{"compound": "LiPt", "space_group": "P-6m2", "method": "GGA-PBEsol", "lattice parameter a [Å]": 2.717, "unit-cell edge length c [Å]": 4.212, "density [g/cm3]": 12.46, "mean nearest-neighbour distance [Å]": 2.626, "lab value": "a = 2.728, c = 4.226 Å (diffraction)"}
{"compound": "half-Heusler MgNiSb", "space_group": "F-43m", "method": "GGA-PBEsol", "lattice parameter a [Å]": 6.012, "density [g/cm3]": 6.260, "mean nearest-neighbour distance [Å]": 2.603, "average nearest-neighbor distance around Ni (CN = 8) [Å]": 2.603, "lab value": "a = 6.048 Å (cubic fluorite-like)"}
{"compound": "ThOs2B2", "space_group": "Fddd", "system": "Zr_Th, 1/6 substitution", "method": "r2SCAN meta-GGA", "lattice parameter a [Å]": 6.617, "unit-cell parameter b [Å]": 9.010, "unit-cell edge length c [Å]": 10.04, "⟨d⟩ from the doped site to its 10 NNs [Å]": 2.968, "volumetric strain based on volume per atom [%]": -1.336}
{"compound": "zirconium nitride", "space_group": "P-3m1", "system": "O_N, 1/18 substitution", "method": "GGA-PBEsol", "lattice parameter a [Å]": 3.158, "unit-cell edge length c [Å]": 5.672, "⟨d⟩ from the doped site to its 6 NNs [Å]": 2.349, "volumetric strain based on volume per atom [%]": -0.099}
{"compound": "magnesium oxide", "space_group": "Fm-3m", "method": "GGA-PBEsol", "lattice parameter a [Å]": 4.210, "density [g/cm3]": 3.588, "mean nearest-neighbour distance [Å]": 2.105, "shortest O–X distance (X in the first shell) [Å]": 2.105, "d_max from O to its first coordination shell [Å]": 2.105, "lab value": "a = 4.211 Å (NaCl type), density = 3.58 g/cm³ (Irtran 5)"}
{"compound": "ordered Ba0.5Sr0.5HfO3", "space_group": "P4/mmm", "system": "+1.6% (001) biaxial strain", "method": "GGA-PBE", "lattice parameter a [Å]": 4.252, "unit-cell edge length c [Å]": 8.311, "density [g/cm3]": 7.493, "mean nearest-neighbour distance [Å]": 2.271, "shortest O–X distance (X in the first shell) [Å]": 2.053, "d_max from O to its first coordination shell [Å]": 2.126}
{"compound": "hcp Zn", "space_group": "P63/mmc", "method": "GGA-PBEsol", "lattice parameter a [Å]": 2.609, "unit-cell edge length c [Å]": 4.797, "density [g/cm3]": 7.676, "mean nearest-neighbour distance [Å]": 2.609, "lab value": "a = 2.665, c = 4.947 Å (hcp, 298 K), density = 7133 kg/m³ (hcp, 298 K)"}
{"compound": "β-sodium azide", "method": "GGA-PBEsol", "lattice parameter a [Å]": 3.637, "unit-cell edge length c [Å]": 15.26, "density [g/cm3]": 1.853, "mean nearest-neighbour distance [Å]": 1.513, "lab value": "a = 3.63, c = 15.2 Å (NaHF2 type, hexagonal axes), density = 1.846 g/cm³ (hexagonal, 293 K)"}